Crystal	Symmetry	Functional	Heat capacity at 50 K and constant volume [J/(mol K)]	Heat capacity at 100 K and constant volume [J/(mol K)]	Heat capacity at 200 K and constant volume [J/(mol K)]	Heat capacity at 298 K and constant volume [J/(mol K)]	Heat capacity at 600 K and constant volume [J/(mol K)]	Heat capacity at 1000 K and constant volume [J/(mol K)]	observed
CaSnO2S	P4mm	r2SCAN	16.0	47.5	86.0	103.0	118.5	122.5	-
AlTi$_8$C$_4$	I4/m	r2SCAN	21	95	198	248	300	316	-
AsP$_3$	Cm	r2SCAN+rVV10	22.4	45.2	74.0	86.0	96.0	98.4	-
α-Si$_3$N$_4$	P31c	r2SCAN	2.8	17.5	57.4	91.0	142.1	161.7	heat capacity 98 J/(mol K) (α)
NdTaO4	P2/c	r2SCAN	19.2	50.4	92.4	114.6	138.6	145.2	NdTaO4 (C2/c): heat capacity 121.4 J/(mol K) (powder, 298.15 K, adiabatic calorimetry)
Ta$_5$N$_6$	P6$_3$/mcm	r2SCAN	37	89	157	202	252	266	-
SrMn2As2	I4/mmm	r2SCAN	44.5	86.0	112.0	119.0	123.0	124.0	-
C₂H₈B₂F₆LiNO	#63	r2SCAN+rVV10	46	105	193	252	361	426	-
CuSeF	C2/m	r2SCAN+rVV10	21.0	44.4	63.9	69.3	73.5	74.4	-
ThNCl	P4/nmm	r2SCAN	18.3	38.1	56.1	63.9	71.7	73.5	-
Al$_2$BaSi$_2$O$_8$	P2$_1$/c	r2SCAN	35	84	159	209	281	307	-
SnMgAg$_2$S$_4$	I-4	r2SCAN	68.0	116.0	165.6	182.4	195.2	197.6	-
Ni$_9$O$_{10}$	P-1	r2SCAN+U	28	127	294	372	445	464	-
CdP2	Pna21	r2SCAN	19.8	36.9	57.3	65.4	72.3	73.8	CdP2 (P43212): heat capacity 68.19 J/(mol K) (300 K)
YWO4	C2	r2SCAN+U	16.8	47.4	91.2	114.0	138.6	145.2	-
OsSr$_2$H$_6$	Fm-3m	r2SCAN	32.4	59.4	86.4	111.6	164.7	195.3	-